orthorhombic silicon diselenide [Ibam] by r2SCAN+D3(BJ) (remark: doubtful: it relaxed to a cell whose proportions differ from the given one's by over 8%) → median optical transition energy E_med 6.592 eV
MnAl2Te4 [I-42m], (001) surface, ending in half a plane of Mn over 2 Te, from the bulk band edges by hybrid DFT (HSE06) → surface ionization energy 6.23 eV
monoclinic nickel chromium selenide NiCrSe4 [C2/m] by r2SCAN+rVV10 → K0 48 GPa
tetragonal silver indium sulfide by PET-OMAD-S (machine-learned potential) → volume per atom 23.9 Å³/atom; vs experiment: volume = 24.16 Å³/atom (diffraction)
monoclinic ordered Ba1.5Sr0.5Cu [C2/m] by r2SCAN+rVV10 → K0 12 GPa
Ca3Sn [P63/m] by DFT (r2SCAN) → avg. Im ε_inter for λ from 800 to 2500 nm 13
rhombohedral potassium cerium protactinium selenide K3Ce3PaSe8 [R-3m] by r2SCAN+rVV10 → saturation magnetization 0.094 T
triclinic Ca2FeTeO6 [P-1] by r2SCAN+U (remark: without LO-TO splitting) → top zone-centre optical mode 717 1/cm
Pt/AlGaAs2(001) by DFT (r2SCAN) → areal energy density of the interface -1.31 J/m^2
trigonal niobium monosulfide [P3m1], manganese atom occupying a niobium lattice site (Mn_Nb), sublattice concentration 1/18 by DFT (r2SCAN) → substitution energy E_sub 0.37 eV
cubic ordered FrCl0.25Br0.75 [Pm-3m] by PET-MAD-S 1.6 (machine-learned potential) → lowest optical-branch frequency at the BZ center (negative for an imaginary mode) -26.06 1/cm
2H-copper aluminum oxide [P63/mmc], carbon atom occupying an oxygen lattice site (C_O) by r2SCAN with HSE06 band edges → acceptor ionization energy (0/-) 1.88 eV, (0/-) acceptor level below the conduction band 1.62 eV, (-/2-) double acceptor level above the valence band 2.64 eV, (-/2-) double acceptor level below the conduction band 0.86 eV
tetragonal ScB3N4 [P-4m2], keeping the AlB3N4 lattice by DFT (r2SCAN) → lowest optical-branch frequency at the BZ center (negative for an imaginary mode) -42.11 1/cm
orthorhombic magnesium heptaboride(110) surface [Imma], terminated by a half layer of B over B, from the bulk band edges by hybrid DFT (HSE06) → surface ionization energy 5.44 eV
rhombohedral KGaC2O6 [R-3] by vdW-DF2 → lowest optical-branch frequency at the BZ center (negative for an imaginary mode) 125.8 1/cm
monoclinic Au-Sn-Bi compound Au3SnBi [P21/c] by DFT (r2SCAN) → ρ × λ (worst axis) 24.9 ×10⁻¹⁶ Ω m²